Calculated properties

Calculations on Si on Zr's site in reidite (ZrSiO4) (I41/a) with HSE06 yield a (2+/3+) defect level above the top of the valence band of 0.78 eV, a (2+/3+) defect level below the bottom of the conduction band of 5.19 eV, a (0/2+) defect level above the top of the valence band of 1.67 eV, a (0/2+) defect level below the bottom of the conduction band of 4.31 eV, a (−/0) defect level above the top of the valence band of 4.45 eV and a (−/0) defect level below the bottom of the conduction band of 1.53 eV.
Calculations on Dy6Zn23 (Fm-3m, cubic) with r²SCAN yield a real part of the dielectric function at 633 nm of -3.5 and an ε2 at 633 nm of 26.
Calculations on FeNiSi (P63/mmc, hexagonal) with r²SCAN yield a G-modulus of 61.1 GPa, a Young's modulus of 166 GPa, a Poisson's ratio σ of 0.36, a density ρ of 7.07 g/cm³, an inverse volume compressibility of 194 GPa and an AU of 1.1.
As measured, BPO4 (P3121) has a refractive index of 1.642 (quartz type, at 589 nm). As measured, BPO4 (I-4) has a size of the birefringence of 0.0052 (at 1014 nm). As measured, BPO4 (tetragonal I-4) has an electronic permittivity of 2.7 (single crystal, in the basal plane, 300 K, FTIR reflectivity). With HSE06, we obtain for quartz-type BPO4 (P3121) an electronic part of the relative permittivity (εel) of 2.65, a refractive index of 1.63, a birefringence of 0.015, a sub-bandgap reflectance of 0.057 and an electronic polarizability volume of 4.87 Å³ per formula unit.
With LAK, we obtain for CuHg(SeO3)2 (P21/c, monoclinic) (remark: in its own antiferromagnetic order) a net magnetization of 0.00 μB/atom.
With r²SCAN, we obtain for the Sn/GaP (110) metal-semiconductor junction an interfacial energy σ of 0.598 J/m2.
With r2SCAN+rVV10, we obtain for Nb-Ta-Hf-O glass (cation ratio Nb:Ta:Hf = 45:33:22) (remark: a learned potential made the glass; this method failed its lab check; its conductivities tend to be low) a diffuson thermal conductivity (Allen-Feldman) at 300 K of 0.656 W/(m·K) and a coefficient of thermal diffusivity at 300 K of 0.308 mm²/s.
Calculations on TiTaWIr (F-43m) with r²SCAN yield a Ta–W nearest-neighbor distance of 2.74 Å, a Ti–Ir nearest-neighbor distance of 2.74 Å and a Ti–W nearest-neighbor distance of 2.74 Å.
With r²SCAN, we obtain for CaLaSi4 (I-4m2, tetragonal) a Vzz at the Ca nucleus of -0.66 ×10²¹ V/m², an EFG asymmetry (Ca) of 0.00, a modulus of the calcium nuclear quadrupole coupling e²Qq/h of 0.651 MHz, a maximum calcium nuclear quadrupole resonance (NQR) frequency of 0.140 MHz, a Vzz at the La nucleus of -1.39 ×10²¹ V/m² and an EFG asymmetry (La) of 0.00.
With evGW0@r2SCAN, we obtain for BAl4As4Sb (Imm2, orthorhombic) a theoretical minimum direct band gap of 1.339 eV.
With r²SCAN, we obtain for La4AuSn8 (Pmm2, orthorhombic) an average Bader charge of La of 1.44 e, an average Bader charge of Au of -1.21 e and an average Bader charge of Sn of -0.57 e.
Calculations on cubic Pd13Te3 (100)/cubic PbSe (100) with r2SCAN+rVV10 yield a shortest film–substrate distance of 2.53 Å.
Calculations on CaNi4P2 (R-3m, rhombohedral) with r²SCAN yield a magnetisation μ0M of 0.15 T and a spin polarization at EF of -4 %.
Measurements on unstrained BaO (phase not stated) find an electron mass of 0.86 m_e (500 to 700 K, polaron, Hall mobility). With GGA-PBEsol, we obtain for B8 BaO (-3% equibiaxial strain in (10-10)) a CBM effective mass of 0.52 m₀.
With HSE06, we obtain for a S atom occupying an O lattice site neighboring an Y atom occupying a Hf lattice site in baddeleyite-type HfO2 (remark: a level of S_O–Y_Hf may be missing) a binding energy of the complex (S_O (q = +4) + Y_Hf (q = -1) -> (S_O-Y_Hf) (q = +3), isolated defects minus complex) of 1.20 eV, a binding energy of the complex (S_O (q = +2) + Y_Hf (q = -1) -> (S_O-Y_Hf) (q = +1), isolated defects minus complex) of 0.76 eV and a binding energy of the complex (S_O (q = 0) + Y_Hf (q = -1) -> (S_O-Y_Hf) (q = -1), isolated defects minus complex) of 0.23 eV.
Experimentally, Si (crystalline, Fd-3m) has a band gap of 1.1 eV. Calculations on Si (P43212) with mBJ yield a theoretical bandgap of 1.62 eV.
With r²SCAN, we obtain for Ta (P-421m) a Ta 5d orbital occupancy per atom of 4.0 and a centroid of the occupied Ta 5d PDOS (EF = 0) of -1.82 eV.
With HSE06, we obtain for ScRhCuSi (F-43m, cubic) a min. optical phonon freq. at Γ (imag. as negative) of 90.09 cm-1.
Calculations on Sc2IrGa3 (Fmmm, orthorhombic) with r²SCAN yield an electronic density of states N(EF) with SO coupling of 0.41 per eV per atom.
With r2SCAN+rVV10, we obtain for ZrTiPd2Si2 (R3m, rhombohedral) (+0.8% equibiaxial strain in (11-20)) a theoretical minimum direct band gap of 1.341 eV.
With r2SCAN+rVV10, we obtain for C9H10HoN3O9 (P-1, triclinic) (remark: 4f levels left out) a theoretical bandgap of 3.48 eV.
With r²SCAN, we obtain for V5CrGe2 (P-4m2, tetragonal) a DOS at the Fermi level of 0.96 per eV per atom.
With r²SCAN, we obtain for Ca2AgZn2 (C2/c, monoclinic) a bulk modulus B of 44 GPa.
Calculations on the (0001) surface of As2Se3 (P-3m1) (ending in Se over As, from the bulk band edges) with r2SCAN+rVV10 yield a VBM depth below vacuum of 5.29 eV.
Calculations on mobile electrons in In2TeS2 (I41md, tetragonal) with r2SCAN with spin–orbit coupling yield a S (900 K, doping 1e+18 cm⁻³) of -470 uV/K, a S (900 K, doping 1e+19 cm⁻³) of -276 uV/K and a S (900 K, doping 1e+20 cm⁻³) of -121 uV/K.
With r2SCAN+rVV10 with HSE06 band edges, we obtain for F on S's site in Ba2TiS4 (Pnma) (site 4c at 0.19 0.25 0.4) (remark: further charges may be stable) a zero-phonon transition energy for hole capture by the q = 0 defect of 2.40 eV, a reorganisation energy λ for hole capture by a centre of charge 0 of 0.54 eV, an avg. phonon energy (h⁺ capture at q = 0) of 38 meV, a Huang–Rhys factor (lower bound) for hole capture in the 0 charge state of 14.3, a classical barrier height Eb for nonradiative h⁺ capture at q = 0 of 1.57 eV and a PL band maximum ħω_max for radiative capture of a VBM hole in charge state 0 of 1.85 eV.
With r²SCAN, we obtain for LiTaIrAl (F-43m, cubic) (temperature: 300) a max. principal κL (300 K, BTE, r2SCAN) of 37.19 W/(m·K), a direction-averaged phonon thermal conductivity of the isotopically pure crystal at 300 K from the Boltzmann transport equation with r2SCAN of 37.47 W/(m·K), a four-phonon scattering fraction for heat-carrying modes at 300 K from the Boltzmann transport equation with r2SCAN of 4.8 %, a phonon MFP at 50% of cumulative κL at 300 K from the Boltzmann transport equation with r2SCAN of 142.1 nm, a BTE-calculated LTC along the a axis at 300 K using r2SCAN of 37.19 W/(m·K) and a κ_lat,b (300 K, BTE, r2SCAN) of 37.19 W/(m·K).
Calculations on InGeSn4Te6 (C2/m, monoclinic) with PET-OMat-S (machine-learned potential) yield a θD from the mean sound velocity of 187.9 K.
With r²SCAN, we obtain for Hf2VAl (P4/mmm) a Vzz at the Hf nucleus of -1.24 ×10²¹ V/m², an EFG asymmetry (Hf) of 0.00, a modulus of the hafnium nuclear quadrupole coupling e²Qq/h of 101 MHz, a maximum hafnium nuclear quadrupole resonance (NQR) frequency of 21.6 MHz, a Vzz at the V nucleus of 3.22 ×10²¹ V/m² and an EFG asymmetry (V) of 0.00.
Calculations on cubic NiAl (111)/monoclinic Zn3Mo2O9 (001) with r2SCAN+rVV10 yield a shortest film–substrate distance of 1.79 Å and an interface dipole Δ of -0.02 eV.
Calculations on Sr2HgAsSb (Cmc21, orthorhombic) (+1% equibiaxial strain in (001)) with BEEF-vdW yield a volume per atom of 33.0 A^3/atom.
With r2SCAN+rVV10, we obtain for Ca3Y3MgSe8 (R-3m, rhombohedral) a 3d-projected local density of states at the Fermi level per eV per calcium atom of 0.26, a 4d-projected local density of states at the Fermi level per eV per yttrium atom of 0.64 and a 4p-projected local density of states at the Fermi level per eV per selenium atom of 0.025.